Computed values

r²SCAN run on zinc-blende beryllium telluride finished: volume = 22.6 Å³ per atom
r²SCAN + spin-orbit coupling run on AgLaPb in P6₃mc (remark: The undoped crystal's own electrons and holes change the coefficient by 10 μV/K or more up to 10²⁰ per cm³ at 300 K, up to 10²⁰ at 600 K and up to 10²⁰ at 900 K, and the second set's often at heavier doping and lower temperature too. Those values, of which some even have their sign reversed, hang on the overlap, and on giving electrons and holes the same relaxation time. r2SCAN can close a real gap) finished: undoped Seebeck coefficient with scattering by density of states (300 K) = 93 μV/K, undoped Seebeck coefficient with scattering by density of states (600 K) = 45 μV/K, undoped Seebeck coefficient with scattering by density of states (900 K) = 20 μV/K
r²SCAN+rVV10 with HSE06 band edges run on BRbSe₃ in P2₁/c, F_Se, 4e Wyckoff site, (x, y, z) = (0.04, 0.69, 0.86) finished: zero phonon line (electron capture at charge 0) = 1.58 eV, relaxation energy (electron capture at charge 0) = 0.79 eV, mean phonon energy (electron capture at charge 0) = 31 meV, lower bound on the Huang Rhys factor (electron capture at charge 0) = 25.3, classical barrier to nonradiative capture (electron capture at charge 0) = 0.19 eV, emission peak if radiative (electron capture at charge 0) = 0.78 eV
GGA-PBEsol run on VFeNiPt in P4/mmm, 1 + 1 superlattice (remark: doubtful) finished: density = 12.17 g/cm³, mean distance to the nearest neighbour = 2.527 Å, lattice constant a = 3.685 Å, lattice constant c = 7.246 Å, mean distance from Pt to its 12 nearest neighbours = 2.648 Å, mean distance from Ni to its 12 nearest neighbours = 2.537 Å
r²SCAN run on Cu₃Sn₄U₃ in I4̄3d finished: states at the Fermi level per eV per atom of its element (U 6d) = 0.39, states at the Fermi level per eV per atom of its element (U 5f) = 1.19, states at the Fermi level per eV per atom of its element (Cu 3d) = 0.082, states at the Fermi level per eV per atom of its element (Sn 5s) = 0.024, states at the Fermi level per eV per atom of its element (Sn 5p) = 0.34
r²SCAN + spin-orbit coupling run on Rb2GaAs2 in P21/c finished: r2SCAN gap with the coupling = 1.35 eV
HSE06 run on BaCaSi in Pnma finished: calculated band gap = 0.57 eV
MACE-MPA-0 (machine-learned potential) run on Sr2Cu3Ge in R-3m finished: lowest optical phonon at the zone centre (negative if imaginary) = -64.18 cm⁻¹
HSE06 run on B-ditantalum pentoxide in C2/c finished: calculated least direct gap = 4.94 eV, calculated band gap with spin-orbit coupling = 4.70 eV, calculated least direct gap with spin-orbit coupling = 4.92 eV [experiment: Ta2O5 (Amm2): band gap = 4.0 eV (powder, diffuse reflectance)]
r²SCAN+U run on AgFeO₆Se₂ in Pna2₁ finished: Curie Weiss temperature = -102 K
r²SCAN run on As₂BiCs₄RbSi in P2₁/m, (102) slab (remark: perhaps lowered by a distortion) finished: surface energy = 0.18 J/m²
r²SCAN run on CsPrS₂ in R3̄m finished: electronic permittivity by r2SCAN = 4.65
r²SCAN+rVV10 run on Ag₂PSbSr₂ in P6̄m2, 600 K finished: median free path (heat carriers) = 7.7 nm, median speed (heat carriers) = 2.1 km/s, median lifetime (heat carriers) = 3.6 ps
r²SCAN+rVV10 with HSE06 band edges run on Pm-3m SrTiO3(110) on R3c BiFeO3(11-20) finished: valence offset (film less substrate) = -0.36 eV, conduction offset (film less substrate) = -0.40 eV [experiment: the interface of SrTiO3 with BiFeO3: valence band offset = 1 eV (BiFeO3's edge is the higher)]
HSE06 run on Au₂O₄Sr in I4₁/a finished: formation energy = -1.03 eV per atom
r²SCAN+rVV10 run on Bi₂SeY₃ in Immm finished: electrons per atom (filled shells, Y 4d) = 2.0, electrons per atom (filled shells, Bi 6s) = 1.6, band centre from the Fermi level (filled shells, Bi 6s) = -11.50 eV, electrons per atom (filled shells, Bi 6p) = 3.9, band centre from the Fermi level (filled shells, Bi 6p) = -2.92 eV, electrons per atom (filled shells, Se 4p) = 4.7